NaInS2 (P-3m1) | GGA-PBEsol | V/N 20.8 Å³/atom; vs expt.: NaInS2 (R-3m): volume = 20.76 Å³/atom (diffraction)
orthorhombic Cd₃Tl₂Te₄ (Pnma, No. 62) | r²SCAN+rVV10 | V/N 33.4 Å³/atom